Crystal  Space group  System  Theory  Remark  Result  observed
ceria (CeO2)  Fm-3m  on the r2SCAN structure  HSE  -  calculated electronic band gap 3.46 eV  band gap = 3.19 eV
W3Fe3N  Fd-3m  (100) surface, ending in 2 Fe over W  r²SCAN  -  work function Φ 4.64 eV  -
La3Mg3Zn8  Immm  -  r²SCAN  -  average Bader charge of La 1.34 e; average Bader charge of Zn -0.86 e  -
MnFeSiO4  Pnma  -  r²SCAN+U, with HSE06's ε∞  -  ε(0) 8.9  -
orthorhombic AlCu  Pmma  (100) slab, AlCu-terminated, with AlCu beneath  r²SCAN  -  E$_{surf}$ 0.89 J/m²  -
rocksalt ZrO  Fm-3m  -  HSE  -  N(E) within ~0.4 eV of E$_{F}$ 0.359 states/eV per atom; highest phonon frequency at q = 0 for the cell used in the calculation 425.5 1/cm  -
tetragonal Au$_{2}$Pd$_{4}$La  I4/mmm  -  r²SCAN  -  number of electrons in occupied 5d states per Au atom 9.7; centre of gravity of the occupied Au 5d states with respect to the Fermi energy -4.42 eV  -
hexagonal La$_{2}$Cu$_{2}$GeGa  P-6m2  -  PET-OMat-S (machine-learned potential)  without LO-TO splitting  ω$_{max}$(Γ) 200 1/cm  -
normal spinel Mg2TiO4  Fd-3m  Cl on O's site  r²SCAN with HSE06 band edges  further charges may be stable  number of unpaired electrons in the +1 charge state 0.00; number of unpaired electrons in the 0 charge state 1  -
tetragonal BiO$_{2}$  I4$_{1}$/amd  -  HSE  -  calculated band gap with SOC 0.00 eV  BiO2 (C2/c): band gap = 2.0 eV (powder)
Cs3AcU2Se6  C2/m  -  r²SCAN+rVV10  -  V$_{zz}$ at the Ac nucleus 14.0 ×10²¹ V/m²; η$_{Q}$(Ac) 0.02  -
Sr2RuAgZn6  C2/m  -  BEEF-vdW  -  N(E) within ~0.2 eV of E$_{F}$ 0.461 states/eV per atom  -
PtTe$_{2}$/1L α-In$_{2}$Se$_{3}$ (tetrahedral In down)  -  -  r²SCAN+rVV10  -  unrelaxed work of separation W$_{sep}$ 0.303 J/m²; vertical distance between the monolayer and the surface 3.043 Å; work function Φ of the contact 4.362 eV; E$_{vac}$(with sheet) − E$_{vac}$(without sheet) 1.304 eV  -
BaHgSiSe4  Ama2  -  r²SCAN+rVV10  -  E$_{form}$ -1.05 eV per atom  -
monoclinic In$_{2}$MnBiS$_{6}$  P2$_{1}$/m  -  r²SCAN+rVV10  -  formation energy relative to the convex hull 84 meV/atom; cohesive energy 3.64 eV per atom; ρ$_{calc}$ 4.69 g/cm3; formation energy with SOC -0.630 eV per atom  -
TbCd3  P63/mmc  -  r²SCAN  -  plasma frequency 4.3 eV; r.m.s. band velocity at the Fermi level 0.59 ×10⁶ m/s; total density of states at E$_{F}$ (spin up + spin down) 0.47 per eV per atom; electron-phonon coupling strength 0.42; transport e-ph coupling strength (λ$_{tr}$) 0.44; phonon energy at which the cumulative transport electron-phonon coupling reaches half its total 9.2 meV  -
Tl2Mn(H2P2O7)2·2H2O  P-1  -  r²SCAN+U  -  local magnetic moment on Mn 4.28 μB  -
Al (111)/NiSi (111) junction  -  -  r²SCAN+rVV10  -  work of interfacial separation 3.06 J/m²; shortest nearest-neighbor distance across the interface 2.26 Å; contact potential -0.386 eV  -
monoclinic AlCoSc$_{3}$  C2/m  -  r²SCAN  -  worst-axis ρ$_{0λ}$ 59.1 ×10⁻¹⁶ Ω m²  -
YMg3Al8  P3m1  -  r²SCAN  -  450 nm reflectance 75 %; 550 nm reflectance 72 %; 633 nm reflectance 75 %; 650 nm reflectance 75 %  -
monoclinic Zn$_{3}$Sb$_{2}$As$_{4}$  P2$_{1}$/c  -  r²SCAN+rVV10  -  E$_{form}$ -0.15 eV per atom  -
monoclinic Al$_{2}$Sr$_{3}$Ge$_{4}$  C2/m  -  r²SCAN  metallic, and in good metals electrons carry most of the heat  K/μ 1.77; longitudinal wave velocity 4.33 km s⁻¹; shear sound velocity 2.46 km s⁻¹; mean acoustic wave velocity 2.73 km s⁻¹; Debye temperature 277 K; minimum lattice thermal conductivity 0.60 W/(m·K)  -
Cr3SiP  Cmcm  -  SevenNet-0 (machine-learned potential)  -  compression modulus 200 GPa  -
Fe2CoGa  F-43m  (110) surface, ending in Fe2CoGa over Fe2CoGa  r²SCAN  -  surface relaxation Δz of the outer Ga atoms (relative to the slab center, outward positive) 0.17 Å; surface relaxation Δz of the outer Co atoms (relative to the slab center, outward positive) -0.09 Å  -
Tl2ZnSnBr6  R-3  -  r²SCAN+rVV10  -  energy separation ΔE to the next valence band 0.98 eV  -
rhombohedral Mg$_{3}$LaP$_{3}$  R-3  -  r²SCAN  -  compression modulus 63 GPa  -
tetragonal AuRhFe$_{2}$  P4/mmm  -  r²SCAN  -  orbital-resolved DOS at E$_{F}$ for Fe 3d (eV⁻¹ per Fe atom) 0.77; orbital-resolved DOS at E$_{F}$ for Rh 4d (eV⁻¹ per Rh atom) 0.34; orbital-resolved DOS at E$_{F}$ for Au 5d (eV⁻¹ per Au atom) 0.098  -
BaThS3  Cmcm  -  HSE  -  calculated minimum direct energy gap 2.96 eV; calculated band gap with SOC 2.77 eV  -
cubic Ga$_{3}$ZnPt$_{4}$Ge$_{4}$  P-43m  -  GGA-PBEsol  -  E$_{form}$ -0.47 eV per atom  -
pyrite-type PtSb$_{2}$  -  -  r²SCAN  -  avg. Bader vol. (Pt) 22.8 Å3; avg. Bader vol. (Sb) 23.0 Å3  -
KTl2YF6  P21/c  -  r²SCAN  -  average volume per atom 19.6 Å^3/atom  -
monoclinic PdP$_{2}$  C2/c  -  r²SCAN  -  K/μ 1.85; longitudinal wave velocity 6.15 km s⁻¹; shear sound velocity 3.45 km s⁻¹; mean acoustic wave velocity 3.84 km s⁻¹; Debye temperature 445 K; minimum lattice thermal conductivity 1.1 W/(m·K)  -